Simulation summary

r2SCAN gives α-germanium monotelluride [R3m, No. 160] (-3% [1-100] uniaxial strain) an atomic volume of 27.7 Å^3/atom. As measured, unstrained GeTe (Fm-3m) has a volume of 27.27 Å³/atom (diffraction).
r²SCAN+rVV10 predicts that K2SO3 [P-3m1] has a ΔEf of -1.91 eV atom⁻¹. In the lab, it shows a formation enthalpy of -266.9 kcal/mol (hexagonal).
PBEsol, harmonic gives RbCuS [Cmcm, No. 63] (element: Cu) a PBEsol frequency of the lowest zone-center optical mode (imaginary shown as negative) of 45 1/cm, a PBEsol wavenumber of the highest mode at q = 0 with no LO-TO correction of 426 1/cm, a lowest phonon frequency at cell-doubling q-points (PBEsol, negative if imaginary) of -16 1/cm, a PBEsol frequency of the most unstable phonon mode (negative, or 0 if no mode is unstable) of -16 1/cm and an ω_max (PBEsol phonons) of 434 1/cm.
PBE predicts that zinc-blende ZnSe [F-43m] (at 0.5 GPa) has an effective mass of electrons of 0.09 m_0. Experimentally, ZnSe (cubic, F-43m) at ambient pressure has an electron mass of 0.16 m_e.
PBE+D3(BJ) gives NaAgBrI [R3m, No. 160] a reciprocal of the direction-averaged inverse hole effective mass of 0.853 m_0.
r²SCAN+rVV10 predicts that Ba2AcN2Cl [P-3m1, No. 164] has a min ω_opt(Γ) of -94 1/cm and a maximum phonon frequency ω_max at Γ (with NAC) of 438 1/cm.
r²SCAN+rVV10 predicts that PrMgSb2Te6 [R3, No. 146] has a ΔEf of -0.55 eV atom⁻¹.
r2SCAN gives Cs2NaP7 [Cm] an atomic volume of 30.0 Å^3/atom.
r²SCAN+rVV10 predicts that RbTlPbO2 [C2/m, No. 12] has a shear modulus μ of 16 GPa and a Young's modulus of elasticity of 41 GPa.
r²SCAN+D3(BJ) predicts that a sheet of MgCd2Cl6 [P-31m] (2 layers) has an energy of cleavage of 0.20 J m⁻².
r2SCAN gives SrP2N4 [Imm2, No. 44] a calculated smallest valence-to-conduction band separation at the same k-point of 5.23 eV.
r²SCAN+rVV10 with independent particles and HSE06's gap, at long wavelengths gives SnOF2 [C2/c, No. 15] an independent-particle birefringence Δn in the long-wavelength limit of 0.128 and an independent-particle refractive index in the long-wavelength limit of 1.66.
WC predicts that Ga2Al2Se3S3 [P1, No. 1] ((2,2) superlattice) has a reciprocal of the direction-averaged inverse hole effective mass of 1.377 m_0.
LDA predicts that AgCuAl [F-43m] (remark: without LO-TO splitting) has an ω_max(Γ) of 251 1/cm.
PET-OMAD-S (machine-learned potential) gives CsCl-type PdIn an atomic volume of 17.1 Å^3/atom.
r2SCAN predicts that CsRbCrO4 [P3m1] has a volumetric mass density of 3.85 g/cc, an energy above the lowest-energy combination of other phases of 23 meV atom⁻¹ and a cohesive energy per atom of 4.46 eV atom⁻¹.
LAK predicts that RaSrSi [Pnma] has a net magnetization of 0.00 μB per atom.
r²SCAN+rVV10 predicts that MnS [P63/mmc] has a hole effective mass in the heaviest direction of 0.60 m_0, an energy separation between the highest and second-highest valence bands at the VBM k-point of 0.00 eV, a minimum energy separation to the next conduction band for states near the CBM of 1.58 eV and a minimum VB1–VB2 splitting over states near the VBM of 0.00 eV.
r2SCAN gives TiVC [R3m, No. 160] a total solar absorptance of a smooth, flat surface of 44 %, a plasmonic quality factor −ε1/ε2 at 450 nm of 0.07, a spectral reflectance at 450 nm of 47 % and a polarization-dependent reflectance difference (450 nm) of 6 points.
PBE gives tetragonal hafnia ((001) plane strained biaxially by -1%) (remark: doubtful) a static dielectric constant of 84.3. In the lab, unstrained HfO2 (phase not stated) shows a static permittivity of 25 (bulk value).
r²SCAN+rVV10 predicts that K2BaSnTe4 [I-42m, No. 121] has a ΔEf of -1.16 eV atom⁻¹.
r²SCAN+rVV10 predicts that Mn2SeS [R-3m, No. 166] has an effective mass of electrons of 1.45 m_0.
isotropic Eliashberg theory in r²SCAN gives Pt3Ga [P4/mbm, No. 127] a r2SCAN-based critical temperature within the isotropic Migdal–Eliashberg formalism of 0.1 K.
PET-MAD-S 1.6 (machine-learned potential) gives magnesite (MgCO3) [R-3c] (+1.6% biaxial strain in the (10-10) plane) a strain energy per atom of 3.233 meV atom⁻¹ and a mean biaxial stress (tension positive) of 3.359 GPa.
HSE06 gives wurtzite zinc sulphide [P63mc, No. 186] ((0001) plane strained biaxially by +2%) a calculated electronic band gap of 3.43 eV. Measurements on unstrained ZnS (2H, P63mc) find a band gap of 3.91 eV (2 K, gap at Gamma).
HSE06 predicts that Lu2BeZrO6 [Cmc21] has a calculated electronic band gap of 5.75 eV.
r2SCAN gives V6IrSi [Pm-3, No. 200] a volumetric mass density of 8.31 g/cc, an energy above the lowest-energy combination of other phases of 19 meV atom⁻¹, a cohesive energy per atom of 5.49 eV atom⁻¹ and an electronic density of states at the Fermi level N(EF) of 1.04 per eV per atom.
r2SCAN gives AcMg2FeH8 [P-3m1] a ΔEf of -0.41 eV atom⁻¹.
r2SCAN predicts that TlBa2TeO6 [I4/m] has an energy width ΔE of the transparent range above the lowest plasmon resonance of 0.75 eV, a spectral bandwidth of optical hyperbolicity of 0.00 eV, a chroma in the L*a*b* color space of 10, a CIELAB L* of 48, an a* (+ red, − green) of 0.00 and a CIE b* of 10.
r²SCAN predicts that Na-doped SnSe (10^16.3 cm⁻³) grown at 550 °C with an anion share of 1 has a decimal logarithm of the hole number density per cubic centimetre of 20.12, a log10 of the compensating charge density in cm⁻³ of 14.14 and a supersaturation expressed as a chemical potential difference of -0.783 eV.
HSE06 predicts that InGaPAs [R3m, No. 160] ((0001) plane strained biaxially by -0.5%) has a calculated minimum direct energy gap of 0.740 eV.
HSE06 gives L-antimony(III) oxyfluoride a calculated electronic band gap of 4.21 eV.